First-principles data

Nb4Cr2Al3C3 (space group C2/c) by r²SCAN => energy above hull 115 meV/atom, cohesive energy 5.93 eV/atom, states at Fermi level 0.34 per eV per atom, unenhanced Sommerfeld coefficient 9.7 mJ/(mol K²), density 6.04 g/cm³
PtF₄ (space group Fdd2) by r²SCAN => isochoric heat capacity (50 K) 21.5 J/(mol K), isochoric heat capacity (100 K) 49.0 J/(mol K), isochoric heat capacity (200 K) 82.0 J/(mol K), isochoric heat capacity (298 K) 99.5 J/(mol K), isochoric heat capacity (600 K) 117.0 J/(mol K), isochoric heat capacity (1000 K) 121.5 J/(mol K)
CrAl3 (space group Pm-3m) by r²SCAN => energy above hull 35 meV/atom, cohesive energy 3.73 eV/atom, states at Fermi level 0.31 per eV per atom, unenhanced Sommerfeld coefficient 2.92 mJ/(mol K²), density 3.74 g/cm³
U₄Re₇Si₆ (space group Im-3m) by r²SCAN => isochoric heat capacity (50 K) 107 J/(mol K), isochoric heat capacity (100 K) 235 J/(mol K), isochoric heat capacity (200 K) 347 J/(mol K), isochoric heat capacity (298 K) 386 J/(mol K), isochoric heat capacity (600 K) 413 J/(mol K), isochoric heat capacity (1000 K) 420 J/(mol K)
TiIrGe (space group F-43m) by PBEsol+DMFT => electronic heat capacity coefficient γ 12.855 mJ/(mol K²)
Ta2Mo (space group Fmmm) by PBEsol+DMFT => electronic heat capacity coefficient γ 6.411 mJ/(mol K²)
LaPd₉Sn₂ (space group P4/mmm) by r²SCAN => energy above hull 20 meV/atom, cohesive energy 4.53 eV/atom, states at Fermi level 0.19 per eV per atom, unenhanced Sommerfeld coefficient 5.4 mJ/(mol K²), density 10.94 g/cm³, formation energy with spin-orbit coupling -0.581 eV/atom
Y16PtSi11 (space group P-4) by r2SCAN, harmonic, at constant volume => harmonic heat capacity at 298 K by r2SCAN 652 J/(mol K)
NiCu₃ (space group I4/mmm) by r²SCAN => energy above hull 30 meV/atom, cohesive energy 4.05 eV/atom, states at Fermi level 0.41 per eV per atom, unenhanced Sommerfeld coefficient 3.88 mJ/(mol K²), density 9.30 g/cm³
LaVOSe₂ (space group C2/m) by r²SCAN => cohesive energy 5.52 eV/atom, states at Fermi level 0.08 per eV per atom, unenhanced Sommerfeld coefficient 0.90 mJ/(mol K²), density 6.23 g/cm³
HfFeGe (space group P4/nmm) by r²SCAN => energy above hull 12 meV/atom, cohesive energy 5.51 eV/atom, states at Fermi level 0.53 per eV per atom, unenhanced Sommerfeld coefficient 3.72 mJ/(mol K²), density 10.66 g/cm³, formation energy with spin-orbit coupling -0.546 eV/atom
WC-type MoP by PBEsol+DMFT => electronic heat capacity coefficient γ 2.002 mJ/(mol K²) [experimental value: Sommerfeld coefficient = 2.38 mJ/(mol K²) (from the heat capacity, on a single crystal)]
CaNbO3 (space group R-3c) by r²SCAN => energy above hull 85 meV/atom, cohesive energy 6.44 eV/atom, states at Fermi level 0.31 per eV per atom, unenhanced Sommerfeld coefficient 3.70 mJ/(mol K²), density 4.86 g/cm³
Al₃As₂Sb (space group P3m1) by PET-OMAD-S (machine-learned potential) => entropy at 298.15 K 180.72 J/(mol K)
Co3NiCu2 (space group P4mm) by PBEsol+DMFT => electronic heat capacity coefficient γ 65.40 mJ/(mol K²)
Ag₂TeSe (space group Cm) by r2SCAN+rVV10 => energy above hull 104 meV/atom, cohesive energy 2.88 eV/atom, states at Fermi level 0.20 per eV per atom, unenhanced Sommerfeld coefficient 1.84 mJ/(mol K²), density 6.63 g/cm³, formation energy with spin-orbit coupling 0.014 eV/atom